DFT results

B3 aluminium antimonide by r2SCAN+D3 (remark: without LO-TO splitting) -> highest Γ-point phonon frequency 319 cm⁻¹; vs observed: highest zone-centre phonon = 319 cm⁻¹ (infrared reststrahlen reflectivity)